Computed values

We ran r2SCAN+rVV10 on the bcc niobium (110)/sillenite Bi12GeO20 (110) interface (remark: this method failed a lab check: work of separation) and found that its W_sep is 3.88 J/m².
When monoclinic Sr2SiF8 (#12) (uniaxial strain ε = +2% along [001]) is calculated with r²SCAN, the lowest q = 0 optical phonon frequency ν_opt (minus sign if imaginary) is 76.12 cm⁻¹.
We ran r²SCAN on hexagonal Hf4C3S (#194) and found that its intraband plasma frequency is 2.78 eV, its root-mean-square Fermi velocity is 4.41 ×10⁵ m/s, its figure of merit ρ_0λ is 31.0 ×10⁻¹⁶ Ω m², its minimum plasma frequency is 2.68 eV, its maximum plasma frequency is 2.83 eV and its resistivity–mean free path product along the best axis is 30.0 ×10⁻¹⁶ Ω m².
When hexagonal BaHgO2 (#182) is calculated with r²SCAN, the atomic volume is 21.2 Å^3/atom. As measured, it has a volume of 20.59 Å³/atom (diffraction).